DFT results

r2SCAN+rVV10 gives HfNb2Te2 (I4/mmm) an interband contribution to ε2 at 3 eV of 13 and an interband contribution to ε2 at 5 eV of 12.
r2SCAN gives Ag3SbS4 (I-42m) (remark: signs depend on the cell's orientation) a piezoelectric strain coefficient d14 of -28.1 pC/N and a piezoelectric strain coefficient d36 of -12.8 pC/N.
RPBE predicts that a (112)-oriented surface of NbW2B4 (Immm, #71) (slab: large) has an oxygen adsorption energy calculated with the RPBE functional of -0.88 eV.
r2SCAN predicts that Nb3Zr3VBi2 (P-62m, #189) has an average DOS within approximately ±0.2 eV of the Fermi level of 0.996 states/eV per atom.
r2SCAN predicts that Mg2Co3Zn (R-3m) has an average volume of magnesium atoms by Bader partitioning of 5.9 Å3, an average volume of cobalt atoms by Bader partitioning of 18.1 Å3 and an average volume of zinc atoms by Bader partitioning of 16.9 Å3.
r2SCAN gives Pd7BiTe2 (I4/mmm, #139) a Pd–Te nearest-neighbor distance of 2.65 Å, a Pd–Bi nearest-neighbor distance of 2.87 Å and a NN Pd–Pd separation of 2.87 Å.
r2SCAN predicts that a (203)-oriented surface of MgHf2N3 (Pnma, #62) has a workfunction of 2.06 eV.
r2SCAN predicts that a (010)-oriented surface of TiSnO4 (Cm, #8) (O termination above TiSnO2) has a surface relaxation Δz of the outer O atoms (relative to the slab center, outward positive) of 0.03 Å.
As measured, La3S4 (I-43d) has a Debye temperature of 227 K (calorimetric, low-temperature heat capacity). PET-MAD-S 1.6 (machine-learned potential) predicts that La3S4 (Cmmm) has a shear modulus (VRH average) of 27.66 GPa, a polycrystalline Young's modulus (Hill) of 69.95 GPa, a ν_VRH of 0.264, a longitudinal sound velocity vl (polycrystalline) of 4.441 km s⁻¹, an aggregate shear-wave velocity VS of 2.514 km s⁻¹ and a Debye temperature derived from elastic moduli of 269.3 K.
r2SCAN + SOC gives conduction electrons in ZnBeSe2 (Pna21, #33) a peak τ-scaled power factor σS²/τ at 300 K of 20 ×10¹⁰ W/(m K² s), a peak τ-scaled power factor σS²/τ at 600 K of 54 ×10¹⁰ W/(m K² s) and a peak τ-scaled power factor σS²/τ at 900 K of 86 ×10¹⁰ W/(m K² s).
r2SCAN with HSE06 band edges predicts that a strontium antisite on the calcium site in ordered Sr0.25Ca0.75HfO3 (Pm, #6) (1b position, fractional coordinates 0.5, 0.5, 0.41, optimal growth conditions for forming the defect) has a ΔHf (EF = E_VBM + Eg/2) of 0.06 eV.
HISS predicts that Sc4IrCu3 (P4/mmm, #123) has an average DOS within approximately ±0.4 eV of the Fermi level of 0.453 states/eV per atom.
r2SCAN predicts that a neutral oxygen monovacancy in scheelite SrWO4 (I41/a, #88) (O-rich limit) has a formation energy without structural relaxation of 5.92 eV and a change in total magnetization of 0.0 Bohr magnetons.
r2SCAN+rVV10 predicts that MgPtSe2 (Immm, #71) has an interband transition threshold of 1.09 eV, a solar absorptance αs (opaque) of 67 %, a VLT (10 nm film) of 39 %, a hyperbolic bandwidth of 0.00 eV and an absorptive part ε2 of the interband dielectric function averaged from 800 to 2500 nm of 1.0.
r2SCAN + SOC predicts that ThNAt (P4/nmm, #129) has a spin splitting of the valence band of 0.00 meV, a linear-in-k valence-band spin-splitting parameter of 0.00 eV Å, a CB spin splitting of 0.00 meV and a conduction band spin splitting parameter αc of 0.00 eV Å.
r2SCAN predicts that HfAgAu4 (C2/m, #12) has an E_form of -0.32 eV atom⁻¹.
r2SCAN gives a dilute Cu solute in Ti8C7 (Fm-3m) a solution energy of Cu of 2.51 eV, an E_sol(Cu) at the solubility limit of 2.51 eV, a Cu solute misfit volume ΔV of 10.6 Å3 and an excess of the dissolution enthalpy at saturation over its element-referenced value of 0.00 eV.
r2SCAN+U gives Cu3CrO6 (R3, #146) an E_hull of 223 meV per atom and a mass density of 5.78 g/cm^3.
HSE06 predicts that CuHg2GaTe4 (I-42m, #121) has a calculated Eg (direct) of 0.59 eV and a bandgap calculated with spin–orbit coupling (SOC) of 0.31 eV.
PBEsol + SOC gives Re3N (P-6m2, #187) a superconducting energy gap of 0.18 meV, a relative variation of the superconducting energy gap Δ of 54 %, a superconducting London penetration depth of 39 nm, a coherence length in the superconducting state of 490 nm, a phonon-enhanced Sommerfeld coefficient of 6.1 mJ/(K² mol of formula units) and a spin-summed density of states at the Fermi energy of 0.44 per eV per atom.
PBEsol predicts that ScGaAl2N4 (P3m1) (-0.5% uniaxial strain along [0001]) (remark: without LO-TO splitting) has a highest-frequency Γ mode without LO–TO splitting of 761 cm-1.
r2SCAN gives TaRhAl2 (P4/mmm, #123) an average volume of tantalum atoms by Bader partitioning of 20.2 Å3, an average volume of rhodium atoms by Bader partitioning of 22.9 Å3 and an average volume of aluminum atoms by Bader partitioning of 8.1 Å3.
a dielectric-dependent hybrid + SOC gives Ca0.5Ba0.5HfO3/PbZrO3 (substrate: LaInO3(001)) (remark: this method failed a lab check: barrier for electrons) a conduction band offset (PbZrO3 relative to Ca0.5Ba0.5HfO3) of -1.346 eV.
r2SCAN gives TaAgAu2 (P4/mmm) a calculated E_gap of 0.00 eV.